Task: estimate the GGA-PBEsol result for Mo2GeSi3 [P4mm].
Answer: average volume per atom 13.7 Å³ per atom

Q: What does r2SCAN+rVV10 give for ordered NaGa0.5Al0.5Te2 [I-42m]?
A: The average volume per atom is 28.5 Å³ per atom.

Q: What does r²SCAN give for CsCl-type LuCd [Pm-3m]?
A: The average volume per atom is 24.2 Å³ per atom.

Q: What does r2SCAN+U give for lanthanum iron oxide [R-3]?
A: The average volume per atom is 13.4 Å³ per atom.
In the lab, LaFeO3 (Pnma) shows a volume of 12.11 Å³/atom (diffraction).

Task: estimate the r²SCAN result for CuSi4P3 [Amm2].
Answer: average volume per atom 18.4 Å³ per atom

Q: What does WC give for L12 Ag3In?
A: The average volume per atom is 18.2 Å³ per atom.
Experiment gives it a volume of 17.79 Å³/atom (diffraction).

Q: What does r²SCAN give for pyrochlore Hg2Ta2O7?
A: The average volume per atom is 13.1 Å³ per atom.

Q: What does HSE06 give for cesium tetrafluoroaurate(III) [Immm]?
A: The average volume per atom is 20.5 Å³ per atom.

Q: What does rev-vdW-DF2 give for GaPI [P-3m1]?
A: The average volume per atom is 25.9 Å³ per atom.

Q: What does RPBE give for carbon [Fd-3m]?
A: The average volume per atom is 5.8 Å³ per atom.
Experiment gives it a volume of 5.67 Å³/atom (313 K, diffraction).

Task: estimate the r²SCAN result for UCoC2 [Amm2] (spin-restricted).
Answer: average volume per atom 11.7 Å³ per atom

Q: What does PET-MAD-S 1.6 (machine-learned potential) give for Y3CdGaS7 [P63]?
A: The average volume per atom is 21.4 Å³ per atom.

Q: What does HSE06 give for CuI [P-3m1]?
A: The average volume per atom is 30.4 Å³ per atom.
When CuI (F-43m) is measured, the volume is 29.08 Å³/atom (diffraction).

Q: What does rev-vdW-DF2 give for BaAlGe [P-6m2]?
A: The average volume per atom is 28.1 Å³ per atom.

Q: What does r2SCAN+rVV10 give for RaCuP [P63/mmc]?
A: The average volume per atom is 24.4 Å³ per atom.

Task: estimate the r2SCAN+U result for Sr2MnHfO6 [I4/m].
Answer: average volume per atom 12.3 Å³ per atom

Q: What does r2SCAN+rVV10 give for TlCoS2 [R-3m]?
A: The average volume per atom is 19.7 Å³ per atom.

Task: estimate the r²SCAN result for NaLiWO4 [Imma].
Answer: average volume per atom 12.2 Å³ per atom

Task: estimate the r²SCAN result for LuSc2RhC4 [Immm].
Answer: average volume per atom 12.0 Å³ per atom

Task: estimate the GGA-PBEsol result for ordered HgTe0.5S0.5 [P-4m2].
Answer: average volume per atom 29.9 Å³ per atom

Q: What does r²SCAN give for Ca2ZnN2 [I4/mmm]?
A: The average volume per atom is 16.1 Å³ per atom.
Experiment gives Ca2ZnN2 (I4/mmm) a volume of 16.26 Å³/atom (diffraction).

Q: What does GGA-PBE give for Nd2CrN3 [Immm]?
A: The average volume per atom is 14.4 Å³ per atom.

Task: estimate the r²SCAN result for Ba2BiMgO6 [Fm-3m].
Answer: average volume per atom 14.5 Å³ per atom

Q: What does HSE06 give for RbMn2Zn2As3 [P4mm]?
A: The average volume per atom is 23.6 Å³ per atom.

Q: What does rev-vdW-DF2 give for antifluorite disodium telluride (ε_[110] = +0.8%, uniaxial)?
A: The average volume per atom is 32.0 Å³ per atom.
Experiment gives unstrained Na2Te (Fm-3m) a volume of 32.60 Å³/atom (diffraction).

Task: estimate the r²SCAN result for MgNiSi [Pnma].
Answer: average volume per atom 14.1 Å³ per atom

Q: What does PET-OMat-S (machine-learned potential) give for ordered Ta0.5Nb0.5Mo [Fm-3m]?
A: The average volume per atom is 16.9 Å³ per atom.

Task: estimate the r²SCAN result for YRh3C [Pm-3m].
Answer: average volume per atom 14.3 Å³ per atom

Q: What does PET-OMAD-S+D3(BJ) (machine-learned potential) give for AlB3N4 [Imm2] (at 1 GPa)?
A: The average volume per atom is 9.8 Å³ per atom.

Q: What does r²SCAN give for potassium lutetium tetrafluoride [P4/mmm]?
A: The average volume per atom is 14.8 Å³ per atom.

Q: What does r2SCAN+rVV10 give for Li6SiO4Cl2 [F-43m]?
A: The average volume per atom is 12.1 Å³ per atom.

Q: What does r2SCAN+U give for diiron nickel tetraoxide [Pmma]?
A: The average volume per atom is 10.6 Å³ per atom.